rhombohedral NaRuF₆ (#148) by MS1 → volume 15.5 Å³/atom
monoclinic MnAsO₄·H₂O (#15) by r2SCAN+U → volume 10.7 Å³/atom; vs measured: volume 9.94 Å³/atom (4 K, diffraction)
CoSbTe (Pmn21) by r2SCAN → volume 20.9 Å³/atom
triclinic SrAg₂SnS₃Se (#1) by PBEsol → volume 23.8 Å³/atom